Calculated properties

crystal, space group, case, observed, method, remark, result
cubic Hf3VN4, Pm-3m, -, -, HSE06 hybrid DFT, not the ground state, largest spin moment on one atom 2.032 μB
cubic Rb2LiMoF6, Fm-3m, constrained to the Cs2LiMoF6 lattice, -, DFT (PBE), -, largest spin moment on one atom 1.692 μB
cubic MoAu3, Fm-3m, -, -, WC, not the ground state, largest spin moment on one atom 0.530 μB
CoBr2, -, "atomically thin sheet, bilayer, parallel stacking, Br over Co", -, rev-vdW-DF2, -, largest spin moment on one atom 2.423 μB
Ni2Ag2F7, C2/m, -, -, r2SCAN meta-GGA, -, largest spin moment on one atom 1.820 μB
spinel CdCr2O4, Fd-3m, -, -, rSCAN, -, largest spin moment on one atom 2.907 μB
FeTa2O6, P42/mnm, -, ordered moment = 4.08 μB (for Fe), AM05, -, largest spin moment on one atom 3.598 μB
rhombohedral Ti3VCo8, R3m, -, -, DFT (PBE), -, largest spin moment on one atom 0.720 μB
cubic Ni2SiO4, Fd-3m, -, "Ni2SiO4 (Pnma): ordered moment = 2.08 μB (for Ni, the larger of two sites' moments, at 2 K, by neutron diffraction, on a powder)", PBE+U, doubtful, largest spin moment on one atom 1.790 μB
Co3ZnF8, P2/m, +1.5% uniaxial strain along [010], -, WC, -, largest spin moment on one atom 2.622 μB
CoNi3O4, P2/m, "+1.5% uniaxial strain along [100], other dimensions held", -, PBE+U, -, largest spin moment on one atom 2.623 μB
VS2, -, sheet, -, DFT (PBE), -, largest spin moment on one atom 0.850 μB; density of states within about 0.2 eV of the Fermi level 0.297 states/eV per atom; spin polarisation near the Fermi level -13.99 %
rhombohedral PbFe2TiO6, R3, -, -, AM05, -, largest spin moment on one atom 3.458 μB
orthorhombic ZrTi2Co3P3, Ima2, -, -, DFT (PBE), -, largest spin moment on one atom 0.000 μB
tetragonal CoRh2O4, I41/amd, -, "CoRh2O4 (cubic spinel, Fd-3m): ordered moment = 3.11 μB (for Co, 4 K, neutron powder diffraction)", DFT (PBEsol), -, largest spin moment on one atom 2.284 μB
TiVO3, R3c, -, -, r2SCAN meta-GGA, -, largest spin moment on one atom 1.895 μB
ScBiFe2O6, R3, spins alternating (0001) planes, -, AM05, -, largest spin moment on one atom 3.476 μB
orthorhombic HfVO4, Cmmm, -1.5% uniaxial strain parallel to [001], -, PBE+U, -, largest spin moment on one atom 1.039 μB
VNbS4, -, sheet, -, rSCAN, -, largest spin moment on one atom 1.251 μB
orthorhombic LiNiVO4, Imma, -, -, r2SCAN meta-GGA, -, largest spin moment on one atom 1.640 μB
tetragonal VGeO4, P-421m, superlattice period 2 + 2, -, r2SCAN meta-GGA, -, largest spin moment on one atom 1.009 μB
tetragonal Sr2TiMnO6, P4/mmm, -, -, DFT (PBE), not the ground state, largest spin moment on one atom 2.589 μB
spinel CoCr2O4, Fd-3m, -, -, DFT (PBEsol), -, largest spin moment on one atom 2.316 μB
CrPCl, -, "atomically thin sheet, bilayer, one layer rotated by 180°, P directly above Cl", -, r2SCAN+rVV10, -, largest spin moment on one atom 2.719 μB
tetragonal MgMnCr4O8, I-4m2, -, -, r2SCAN meta-GGA, -, largest spin moment on one atom 4.440 μB
rhombohedral LaFeO3, -, at a pressure of 6 GPa, LaFeO3 (Pnma) at ambient pressure: ordered moment = 4.6 μB (for Fe), WC, -, largest spin moment on one atom 3.474 μB
monoclinic Li4VCr3O8, C2, -, -, PBE+U, -, largest spin moment on one atom 2.910 μB
cubic TiNiGe, F-43m, constrained to the TiNiSb lattice, -, MS2, -, largest spin moment on one atom 0.000 μB